DFT results

With DFT-HSE06, we obtain for AlC3NS2Cl5 (P-1) a calculated band gap of 1.4 eV. With DFT-HSE06, we obtain for MgHfS2 (P63/mmc) a calculated band gap of 0.7 eV. With DFT-HSE06, we obtain for In2PAs (R-3m) a calculated band gap of 0.9 eV. With SCAN0, we obtain for GaAlPSb (Pmm2) (+3% (010) biaxial strain) (remark: doubtful) a calculated band gap of 1.2 eV. With DFT-PBEsol, we obtain for VTiWSi6 (P2) a calculated band gap of 0.0 eV. Calculations on Sc2MnZn6 (P-3m1) with DFT-r2SCAN yield a calculated band gap of 0.0 eV. Calculations on CsLuMnS3 (Cmcm) with DFT-HSE06 yield a calculated band gap of 3.3 eV. Calculations on Zr3Ga5 (Cmcm) with r²SCAN+SOC yield a calculated band gap of 0.0 eV. With DFT-HSE06, we obtain for In2(CO3)3 (R-3c) a calculated band gap of 5.5 eV. With DFT-r2SCAN, we obtain for NbIr8 (I4/mmm) a calculated band gap of 0.0 eV. Calculations on Ca3SnS4 (P4/mmm) with DFT-HSE06 yield a calculated band gap of 0.7 eV. With DFT-HSE06, we obtain for BiNiV2O8 (P-3m1) a calculated band gap of 0.9 eV. Calculations on Hf5Te4 (I4/m) with DFT-HSE06 yield a calculated band gap of 0.0 eV. With AM05+SOC, we obtain for Zr4In3 (P6/mmm) a calculated band gap of 0.0 eV. In experiments on Ba2CaWO6 (I4/m), the optical gap is 3.6 eV (at room temperature, from the onset of optical absorption). Calculations on Ba2CaWO6 (I4/m) with DFT-HSE06 yield a calculated band gap of 4.3 eV. With DFT-HSE06, we obtain for Cs2TlMnBr3Cl3 (I4/mmm) a calculated band gap of 1.4 eV. In the lab, unstrained BN (hexagonal, P63/mmc) shows a band gap of 6.0 eV (direct). Calculations on h-BN (P63/mmc) (-1.2% biaxial strain in the (0001) plane) with MN15 yield a calculated band gap of 7.1 eV. With r²SCAN+rVV10, we obtain for CuAgBi (I4/mmm) a calculated band gap of 0.0 eV. With DFT-r2SCAN, we obtain for Zr4NbPd3 (P4/mmm) a calculated band gap of 0.0 eV. With DFT-r2SCAN, we obtain for Sc12MgAl3 (P4/mmm) a calculated band gap of 0.0 eV. With DD-RSH-CAM, we obtain for Cs24Pr8ScSb15O48 (P3m1) (remark: 4f levels left out) a calculated band gap of 4.4 eV. Calculations on Ga2Al4P5As (Cm) (+3% biaxial strain in the (001) plane) with HSE06@PBE yield a calculated band gap of 1.9 eV. Calculations on Ca2LaRhO6 (P21/c) with DFT-HSE06 yield a calculated band gap of 1.2 eV. Calculations on CoRhS4 (P21/c) with DFT-r2SCAN yield a calculated band gap of 0.0 eV. With DFT-r2SCAN, we obtain for BaW4O12 (P6/mmm) a calculated band gap of 0.0 eV. Calculations on AgInGa2 (Pmm2) (on the lattice of AgInSn2) with DFT-PBEsol yield a calculated band gap of 0.0 eV. With DFT-HSE06, we obtain for Bi2SeS2 (R-3m) a calculated band gap of 1.5 eV. In the lab, TaB (Cmcm) shows a band gap of 0 eV (a metal, no gap). Calculations on TaB (Cmcm) (no spin) with DFT-r2SCAN yield a calculated band gap of 0.0 eV. Calculations on SrIr2O6 (C2/m) with DFT-HSE06 yield a calculated band gap of 1.4 eV. In the lab, Na2In2SiS6 (Cc) shows a band gap of 3.27 eV (monoclinic). Calculations on Na2In2SiS6 (Cc) (at the r2SCAN geometry) with G₀W₀@r²SCAN, plus r²SCAN's shift by spin-orbit coupling yield a calculated band gap of 4.2 eV. Calculations on SnSO4 (P-1) with DFT-HSE06 yield a calculated band gap of 4.5 eV. When ZrTiO4 (alloy, Pbcn) is measured, the band gap is 3.65 eV (diffuse reflectance at room temperature). With DFT-HSE06, we obtain for ZrTiO4 (P21) a calculated band gap of 4.2 eV.